- ZnSe (zinc(II) selenide), (001)-plane biaxial strain: -1%: PBEsol on HSE06 bands+SOC electron mobility at 300 K (mean over directions) 808.6 cm²/(V s), electron mobility at 300 K (in the strained plane, on average) 809.4 cm²/(V s), electron mobility at 300 K (normal to the strained plane) 807.0 cm²/(V s), hole mobility at 300 K (mean over directions) 87.56 cm²/(V s), hole mobility at 300 K (in the strained plane, on average) 94.36 cm²/(V s), hole mobility at 300 K (normal to the strained plane) 73.95 cm²/(V s); vs measured: unstrained ZnSe (F-43m): electron mobility = 600 cm²/(V s) (295 K); unstrained ZnSe (zincblende, F-43m): hole mobility = 28 cm²/(V s) (300 K, intrinsic)
- trigonal MgZn2O3 [#156], uniaxial strain ε = +0.5% along [0001]: PBEsol on HSE06 bands+SOC electron mobility at 300 K (mean over directions) 211.1 cm²/(V s), electron mobility at 300 K (along the stress) 218.4 cm²/(V s), electron mobility at 300 K (across the stress, on average) 207.5 cm²/(V s)
- cubic ZnO (zinc(II) oxide) [#216], uniaxial strain ε = +1.2% along [110]: PBEsol on HSE06 bands+SOC electron mobility at 300 K (mean over directions) 313.8 cm²/(V s), electron mobility at 300 K (along the stress) 322.3 cm²/(V s), electron mobility at 300 K (across the stress, on average) 309.5 cm²/(V s); vs measured: unstrained ZnO (adamantine, P63mc): electron mobility = 200 cm²/(V s) (300 K, Hall mobility)
- sphalerite (zinc sulphide): PBEsol on HSE06 bands+SOC electron mobility at 300 K (mean over directions) 459.5 cm²/(V s), electron mobility at 300 K (in the strained plane, on average) 459.5 cm²/(V s), electron mobility at 300 K (normal to the strained plane) 459.5 cm²/(V s), hole mobility at 300 K (mean over directions) 48.15 cm²/(V s), hole mobility at 300 K (in the strained plane, on average) 48.15 cm²/(V s), hole mobility at 300 K (normal to the strained plane) 48.15 cm²/(V s); vs measured: electron mobility = 180 cm²/(V s) (sphalerite, 298 K), hole mobility = 0.001 m²/(V s) (cubic, 298 K)
- trigonal Al2InN3 [#164]: PBEsol on HSE06 bands+SOC electron mobility at 300 K (mean over directions) 474.1 cm²/(V s), electron mobility at 300 K (in the basal plane) 452.6 cm²/(V s), electron mobility at 300 K (along c) 517.0 cm²/(V s), hole mobility at 300 K (mean over directions) 45.26 cm²/(V s), hole mobility at 300 K (in the basal plane) 29.55 cm²/(V s), hole mobility at 300 K (along c) 76.68 cm²/(V s)
- rhombohedral GeC (germanium carbide) [#166], (0001)-plane biaxial strain: +1.2%: PBEsol on HSE06 bands+SOC electron mobility at 300 K (mean over directions) 358.6 cm²/(V s), electron mobility at 300 K (in the strained plane, on average) 303.9 cm²/(V s)
- trigonal ordered Mg0.5Zn0.5S0.5Se0.5 [#156], (0001)-plane biaxial strain: -0.5%: PBEsol on HSE06 bands+SOC electron mobility at 300 K (mean over directions) 313.6 cm²/(V s), electron mobility at 300 K (in the strained plane, on average) 318.6 cm²/(V s), electron mobility at 300 K (normal to the strained plane) 303.8 cm²/(V s), hole mobility at 300 K (mean over directions) 23.48 cm²/(V s), hole mobility at 300 K (in the strained plane, on average) 32.48 cm²/(V s), hole mobility at 300 K (normal to the strained plane) 5.468 cm²/(V s)
- CdTe (cadmium telluride): PBEsol on HSE06 bands+SOC electron mobility at 300 K (mean over directions) 1282 cm²/(V s), electron mobility at 300 K (in the strained plane, on average) 1282 cm²/(V s), electron mobility at 300 K (normal to the strained plane) 1282 cm²/(V s), hole mobility at 300 K (mean over directions) 100.6 cm²/(V s), hole mobility at 300 K (in the strained plane, on average) 100.6 cm²/(V s), hole mobility at 300 K (normal to the strained plane) 100.6 cm²/(V s); vs measured: electron mobility = 1050 cm²/(V s) (300 K, undoped), hole mobility = 100 cm²/(V s) (maximum value)
- 2H-SnS2 [P-3m1], at 6 GPa: PBEsol on HSE06 bands+SOC electron mobility at 300 K (mean over directions) 187.7 cm²/(V s), electron mobility at 300 K (in the basal plane) 161.8 cm²/(V s), electron mobility at 300 K (along c) 239.4 cm²/(V s), hole mobility at 300 K (mean over directions) 57.17 cm²/(V s), hole mobility at 300 K (in the basal plane) 23.77 cm²/(V s), hole mobility at 300 K (along c) 124.0 cm²/(V s); vs measured: SnS2 (P-3m1) at ambient pressure: electron mobility = 50 cm²/(V s) (single crystal), electron mobility = 51.5 cm²/(V s) (295 K, Hall mobility, highest value in a review's table)
- trigonal BaAlGeH [#156], (0001)-plane biaxial strain: -2%: PBEsol on HSE06 bands+SOC electron mobility at 300 K (mean over directions) 114.3 cm²/(V s), electron mobility at 300 K (in the strained plane, on average) 148.0 cm²/(V s), electron mobility at 300 K (normal to the strained plane) 46.85 cm²/(V s), hole mobility at 300 K (mean over directions) 271.7 cm²/(V s), hole mobility at 300 K (in the strained plane, on average) 369.9 cm²/(V s), hole mobility at 300 K (normal to the strained plane) 75.28 cm²/(V s)
- tetragonal ordered Cd0.5Zn0.5Se [#115], uniaxial strain ε = -2% along [001]: PBEsol on HSE06 bands+SOC electron mobility at 300 K (mean over directions) 746.4 cm²/(V s), electron mobility at 300 K (along the stress) 724.7 cm²/(V s), electron mobility at 300 K (across the stress, on average) 757.2 cm²/(V s), hole mobility at 300 K (mean over directions) 57.41 cm²/(V s), hole mobility at 300 K (along the stress) 50.58 cm²/(V s), hole mobility at 300 K (across the stress, on average) 60.83 cm²/(V s)
- rhombohedral ordered Sc0.5Al0.5N [#166], (0001)-plane biaxial strain: -1.6%: PBEsol on HSE06 bands+SOC electron mobility at 300 K (mean over directions) 525.8 cm²/(V s), electron mobility at 300 K (in the strained plane, on average) 506.5 cm²/(V s), electron mobility at 300 K (normal to the strained plane) 564.4 cm²/(V s), hole mobility at 300 K (mean over directions) 311.6 cm²/(V s), hole mobility at 300 K (in the strained plane, on average) 164.7 cm²/(V s), hole mobility at 300 K (normal to the strained plane) 605.3 cm²/(V s)